Q: What does r²SCAN give for Hf4ZnPN2 (space group P-6m2)?
A: The ε″ (interband, 0.5 eV) is 37, the ε″ (interband, 0.75 eV) is 43, the ε″ (interband, 1 eV) is 37, the ε″ (interband, 1.25 eV) is 35, the ε″ (interband, 1.5 eV) is 26 and the ε″ (interband, 2 eV) is 20.

Task: estimate the r²SCAN result for monoclinic Pt2Ni3Mn2 (space group No. 12).
Answer: Mn 3d PDOS at E_F (states/eV/Mn atom) 0.24, Ni 3d PDOS at E_F (states/eV/Ni atom) 1.06 and Pt 5d PDOS at E_F (states/eV/Pt atom) 0.41

Task: estimate the r²SCAN+rVV10 with HSE06 band edges result for the hexagonal MoP(10-11)/monoclinic As2Se3(010) interface (remark: this method failed a lab check: a barrier's change between two metals on one substrate).
Answer: n-SBH 1.26 eV and p-SBH 0.70 eV

Task: estimate the r²SCAN result for Sc4MgRu (space group P4/mmm).
Answer: avg. Bader charge (Sc) 0.77 e, avg. Bader charge (Mg) -0.73 e and avg. Bader charge (Ru) -2.34 e

Task: estimate the HSE06 result for orthorhombic HgNdCsTe3 (space group No. 63) (remark: 4f levels left out).
Answer: theoretical bandgap 1.70 eV

Q: What does r²SCAN give for tetragonal AgCu3Ti8 (space group No. 123)?
A: The Fermi-level density of states is 0.49 per eV per atom.

Q: What does PET-MAD-S 1.6 (machine-learned potential) give for tetragonal Ti6Si2C (space group No. 123)?
A: The atomic volume is 14.6 A^3/atom.

Q: What does r²SCAN give for rhombohedral Zn2Cd2CaSe5 (space group No. 160)?
A: The min. optical phonon freq. at Γ (imag. as negative) is 12.12 cm^-1.

Task: estimate the r²SCAN result for orthorhombic SnPt6Mg5 (space group No. 65).
Answer: Fermi-level density of states 0.21 per eV per atom

Q: What does HSE06 give for Cu2Cr2O7 (space group Fdd2)?
A: The theoretical lowest direct bandgap is 2.20 eV.

Q: What does r²SCAN give for tetragonal Fe3B (space group No. 82)?
A: The avg. Bader charge (Fe) is 0.28 e and the avg. Bader charge (B) is -0.84 e.

Q: What does r²SCAN give for hexagonal PtCa2 (space group No. 189)?
A: The mean interband ε″ (800–2500 nm) is 35.

Q: What does r²SCAN give for CsHg2 (space group Imma)?
A: The atomic volume is 38.3 A^3/atom.

Task: estimate the r²SCAN result for a neutral K-on-Cs antisite defect (KCs) in monoclinic KCsO (space group No. 12) (pure-element reservoirs, 36-atom supercell) (remark: doubtful: it relaxed to a cell whose proportions differ from the given one's by over 8%).
Answer: energy of formation 0.08 eV

Q: What does r²SCAN give for hexagonal V3Nb2Si (space group No. 194)?
A: The atomic volume is 14.7 A^3/atom.

Task: estimate the r²SCAN result for orthorhombic PtCuSbSe3 (space group No. 19).
Answer: avg. Bader charge (Cu) 0.43 e, avg. Bader charge (Pt) -0.06 e, avg. Bader charge (Sb) 0.94 e and avg. Bader charge (Se) -0.43 e

Task: estimate the r²SCAN+rVV10 result for RbTlThBr6 (space group P-31c).
Answer: principal EFG component V_zz at the Rb site 1.85 ×10²¹ V/m², Rb quadrupolar asymmetry parameter η_Q 0.00, Rb quadrupolar coupling magnitude 5.96 MHz, maximum rubidium nuclear quadrupole resonance (NQR) frequency 2.98 MHz, principal EFG component V_zz at the Tl site 6.17 ×10²¹ V/m² and Tl quadrupolar asymmetry parameter η_Q 0.00

Q: What does r²SCAN give for trigonal AgPt3Ni2 (space group No. 164)?
A: The principal EFG component V_zz at the Ni site is -2.10 ×10²¹ V/m², the Ni quadrupolar asymmetry parameter η_Q is 0.00, the Ni quadrupolar coupling magnitude is 8.24 MHz, the maximum nickel nuclear quadrupole resonance (NQR) frequency is 4.12 MHz, the principal EFG component V_zz at the Ag site is -2.67 ×10²¹ V/m² and the Ag quadrupolar asymmetry parameter η_Q is 0.00.

Task: estimate the r²SCAN result for a (010)-oriented surface of monoclinic Zn2Sr2As3 (space group No. 12) (Zn2Sr2As3 termination above Zn2Sr2As3).
Answer: isotropic part of the surface stress tensor (positive for tension) 0.4 N/m

Task: estimate the r²SCAN+U result for MnTaNbO6 (space group P42nm).
Answer: valence-band hole effective mass within the ab plane 3.9 m_e and c-axis hole mass m_h,c 4.6 m_e

Task: estimate the r²SCAN result for BaPdPt2 (space group R-3m).
Answer: Fermi-level density of states 0.64 per eV per atom

Task: estimate the rVV10 result for a sheet of monoclinic Ga2In6TeSe7 (space group No. 8) (1-layer).
Answer: cleavage energy E_cl 0.33 J m-2

Task: estimate the r²SCAN+U result for Gd4Mo4O11 (space group Pbam).
Answer: bulk modulus divided by modulus of rigidity 2.26, v_l 5.24 km s⁻¹, v_t 2.77 km s⁻¹, v_m 3.09 km s⁻¹, Debye temperature (Θ_D) 386 K and minimum lattice thermal conductivity 1.1 W/(m K)

Task: estimate the vdW-DF3-opt1 result for Sn2PbSi5 (space group P-42m).
Answer: electronic density of states near the Fermi level (within about 0.2 eV) 0.021 states/eV per atom

Task: estimate the HSE06 result for orthorhombic ZnCa2GeO5 (space group No. 62).
Answer: theoretical bandgap 3.50 eV

Task: estimate the r²SCAN+rVV10 result for Fm-3m ZrN(100) on Fm-3m Co(100), fit 2.
Answer: work per unit area to separate the interface into two free surfaces 2.87 J m-2, shortest nearest-neighbor distance across the interface 2.20 Å and interfacial contact potential -2.34 eV

Q: What does r²SCAN shifted to the HSE06 gap give for monoclinic Ga2SrP2 (space group No. 14)?
A: The theoretical absorption threshold measured from the band-gap energy is 0.33 eV, the threshold energy for direct absorption of 10 per micrometer is 2.39 eV, the α_dir(589 nm) is 1.9 per μm and the ideal solar cell efficiency for a 0.5 μm thick absorber with direct absorption only is 18.1 %.

Task: estimate the r²SCAN result for monoclinic GaPdNi3La (space group No. 10).
Answer: L* (CIELAB colour) 82, a* 1, colour coordinate b* 4 and C*_ab 4

Task: estimate the r²SCAN result for tetragonal GaZnCuNi (space group No. 99).
Answer: ε″ (interband, 3 eV) 12 and ε″ (interband, 5 eV) 9.7

Task: estimate the r²SCAN result for monoclinic Ga2BaGeO6 (space group No. 15).
Answer: barium 5p occupation number per atom 5.9, normalized first moment of the occupied Ba 5p projected density of states about the VBM -10.00 eV, gallium 4s occupation number per atom 0.5, normalized first moment of the occupied Ga 4s projected density of states about the VBM -5.47 eV, gallium 4p occupation number per atom 0.8 and normalized first moment of the occupied Ga 4p projected density of states about the VBM -3.01 eV

Task: estimate the r²SCAN result for tetragonal Fe4LaCa3C4 (space group No. 107).
Answer: lattice parameter a 4.888 Å, lattice parameter c 16.38 Å, theoretical density 4.502 g cm⁻³, mean nearest-neighbour distance 2.236 Å, shortest La–neighbor distance in the first coordination shell 2.856 Å and longest La–neighbour distance in the first coordination sphere 3.457 Å

Task: estimate the revTPSS result for AlB2-type TiB2.
Answer: enthalpy of formation -1.15 eV/atom
Measurements on TiB2 (P6/mmm) find a formation enthalpy of -321.9 kJ/mol, or -1.112 eV/atom (298 K, electromotive force).